{"compound": "Al2Nb6O11", "space_group": "P-3m1", "method": "DFT-PBE", "theoretical density [g/cm³]": 5.77, "energy relative to competing phases [meV atom⁻¹]": -37, "atomisation energy per atom [eV per atom]": 6.85}
{"compound": "TaMnNi2", "space_group": "I-4m2, #119", "method": "DFT-PBE", "theoretical density [g/cm³]": 11.31, "energy relative to competing phases [meV atom⁻¹]": 140, "atomisation energy per atom [eV per atom]": 5.55, "N(EF) [per eV per atom]": 0.88}
{"compound": "Lu3H2Te3F", "space_group": "P-62m", "method": "r2SCAN+rVV10", "magnetic moment [μB/atom]": 0.0}
{"compound": "NbO2F (niobium dioxyfluoride)", "space_group": "Imma, #74", "method": "r2SCAN with independent particles and HSE06's gap, where absorption reaches 1 per μm", "remark": "by direct transitions alone, 0.35 eV above the indirect gap", "E(α = 1 μm⁻¹) [eV]": 3.02}
{"compound": "CuAu-ordered Ga2PAs", "method": "r2SCAN+rVV10", "electron band mass [m_e]": 0.32}
{"compound": "NaHF2 (sodium bifluoride)", "space_group": "I4/m, #87", "method": "DFT-PBE", "formation enthalpy [eV per atom]": -2.2, "measured": "NaHF2 (R-3m): formation enthalpy -920.5 kJ/mol (298.15 K, evaluated thermochemical table)"}
{"compound": "AuAlBr4", "space_group": "P-42c, #112", "method": "the Bethe-Salpeter equation (on r2SCAN's bands)", "BSE-calculated electron–hole binding energy of the lowest-lying spin-singlet exciton [eV]": 0.805, "first bright exciton energy above S1 [meV]": 0.000, "total oscillator strength f_tot of the first bright exciton [per nm³]": 1.12, "f_osc (first bright exciton, optimal polarization) [per nm³]": 3.4, "E(S1) − E(T1) [meV]": 620.3}
{"compound": "orthorhombic lead(II) oxide", "method": "a symmetry test for polarity (on r2SCAN+rVV10's structure)", "ideal switching field [MV/cm]": 0.0}
{"compound": "LiNbO3-type MgTiO3", "space_group": "R3c", "method": "GW (G0W0@r2SCAN)", "calculated band-gap energy [eV]": 5.7, "measured": "MgTiO3 (geikielite, R-3): band gap 3.7 eV"}
{"compound": "CdPd3S4", "space_group": "Pm-3n, #223", "method": "DFT-r2SCAN", "theoretical density [g/cm³]": 6.37, "energy relative to competing phases [meV atom⁻¹]": 118, "atomisation energy per atom [eV per atom]": 3.58, "N(EF) [per eV per atom]": 0.07}
{"compound": "Cu2FeCrO4", "space_group": "P2/m", "method": "r2SCAN+U", "remark": "the magnetic order is undecided", "largest local moment [μ_B]": 3.98, "μ0M [T]": 0.26, "magnetic energy difference ΔE = E_other − EFM (lowest-energy other order) [meV per magnetic atom]": -19}
{"compound": "Tl2SrF4", "space_group": "P-3m1, #164", "method": "DFT-r2SCAN", "cell volume per atom [Å³ per atom]": 21}